Computed values

crystal; symmetry; case; method; remark; result; expt.
Ba2MgAsP; Cmc21; -; r2SCAN+rVV10; -; "nearest-neighbour Mg–P distance 2.63 angstrom; nearest-neighbour Mg–As distance 2.82 angstrom; nearest-neighbour Ba–P distance 3.13 angstrom"; -
ruthenium phosphide RuP3; #2; (001)-oriented surface, d_slab = 10.9 Å; PET-MAD-S 1.6+D3(BJ) (machine-learned potential); -; specific surface energy 2.0 J/m²; -
Mn4P6N12S; #217; -; DFT (r2SCAN); without LO-TO splitting; top zone-centre optical mode 1147 cm^-1; -
orthorhombic WB; -; (001) plane strained biaxially by +2.4%; HSE03; -; volume 11 Å^3/atom; unstrained WB (I41/amd): volume = 10.27 Å³/atom (diffraction)
Cu3Au(111) bonded to ZnF2(100); -; -; r2SCAN+rVV10; this method failed a lab check: a work of adhesion's change between two substrates; "ideal work of separation (W_sep) 0.64 J/m²; adhesion work (no more than twice the surface energy of the metal) 0.64 J/m²; θc 128 °"; -
YNiSi; Pnma; (101) surface, no spin; DFT (r2SCAN); -; electron work function 2.8 eV; -
3R-GaSe; -; -; mBEEF; -; "calculated widest gap in the density of states around EF 1.562 eV; calculated HOMO-LUMO energy gap ΔEHL 1.562 eV"; band gap = 2.1 eV (Photoluminescence)
largely disordered Mo3Y/a-HfO2, with 7 O/nm² at the interface; -; -; r2SCAN with HSE06 band edges; "a learned potential made the glass; doubtful"; p-type Schottky barrier 4.431 eV; -
Heusler NbNi2Sn; -; -; N12; -; volume 14 Å^3/atom; volume = 14.74 Å³/atom (diffraction)
alpha-GaN; -; molybdenum interstitial (Mo(i)); hybrid DFT (HSE06); further charges may be stable; "0–0 transition energy for electron capture starting from charge state +3 1.61 eV; lattice reorganization energy λ (e⁻ capture, initial q = +3) 0.63 eV; mean phonon energy Eph for capture of an electron by the +3 charge state 66 meV; S (Huang–Rhys, lower bound) for e⁻ capture at q = +3 9.6; classical NMP barrier (e⁻ capture, initial charge state +3) 0.38 eV; luminescence peak if a centre of charge +3 captures an electron radiatively 0.98 eV"; -
tungsten oxide WO3; #113; nickel incorporated on the tungsten sublattice (NiW); r2SCAN with HSE06 band edges; "further charges may be stable; The perfect crystal gains by a distortion that a defect or a carrier set off in another calculation, so it is probably unstable at 0 K, and these numbers are for the undistorted form"; "ZPL energy for hole capture by the -4 charge state 1.48 eV; lattice relaxation energy for hole capture by the -4 charge state 0.40 eV; PL band maximum ħω_max for radiative capture of a VBM hole in charge state -4 1.09 eV"; -
ZnGeO3; Pnma; (001) surface, 5.0 Å film; DFT (r2SCAN); -; specific surface energy 1.3 J/m²; -